First-principles data

Formula; Symmetry; experimental value; Functional; Remark; Result
RbSb4F13; I4/m; -; r²SCAN+rVV10; -; "computed min. direct gap 5.27 eV; computed band gap with SOC 5.14 eV"
RbHgF5; C2/m; -; HSE06 hybrid DFT; -; "computed min. direct gap 1.35 eV; computed band gap with SOC 1.36 eV; computed minimum direct band gap with spin-orbit coupling 1.42 eV"
Ga2SiTe; I-42d; -; HSE06+D3; -; "computed min. direct gap 1.52 eV; volumetric mass density 4.92 g/cc; formation energy ΔEcp relative to the most competing phases 37 meV atom⁻¹"
AgZn2BO4; I-42m; -; HSE06 hybrid DFT; -; "computed min. direct gap 3.06 eV; computed band gap with SOC 2.05 eV; volumetric mass density 6.22 g/cc; formation energy ΔEcp relative to the most competing phases 59 meV atom⁻¹"
barium yttrium oxide; Pnma; -; r²SCANh; -; "computed min. direct gap 4.68 eV; volumetric mass density 5.80 g/cc; formation energy ΔEcp relative to the most competing phases -30 meV atom⁻¹"
Mg2Mn2Nb2O9; P-3c1; -; HSE06 hybrid DFT; -; "computed min. direct gap 4.10 eV; volumetric mass density 4.83 g/cc; formation energy ΔEcp relative to the most competing phases -3 meV atom⁻¹"
FeSi-type RuGe; -; band gap 0.15 eV (B20 cubic, ceramic, electrical resistivity); DFT (PBEsol); -; computed min. direct gap 0.26 eV
Sr2TmMoO6; C2/m; -; HSE06 hybrid DFT; 4f levels left out; computed min. direct gap 1.49 eV